Compound & Symmetry & System & Functional & ΔG$_{pbx}$ (pH 7, 1.23 V) [eV atom⁻¹] & Atomic fraction lost to dissolution or gas evolution at pH 7 and 1.23 V (excluding O and H) [%] & Volume of oxygen-bearing solid decomposition products relative to the original volume at 1.23 V and pH 7 \\
\hline
MgZr(SO$_{4}$)$_{3}$ & R$\bar{3}$, No. 148 & pH: 7 & a Pourbaix diagram (r2SCAN+rVV10, with tabulated energies of ions and oxides) & 0.21 & 80 & 0.1 \\
Ag$_{2}$CuSbSe$_{4}$ & I$\bar{4}$, No. 82 & pH: 7 & a Pourbaix diagram (r2SCAN+rVV10, with tabulated energies of ions and oxides) & 2.41 & 88 & 0.1 \\
Sc2HfN3 & Immm & pH: 7 & a Pourbaix diagram (r2SCAN, with tabulated energies of ions and oxides) & 3.40 & 50 & 1.4 \\
Ni$_{9}$GaB$_{8}$ & Cmcm, No. 63 & pH: 7 & a Pourbaix diagram (r2SCAN, with tabulated energies of ions and oxides) & 4.26 & 92 & 0.2 \\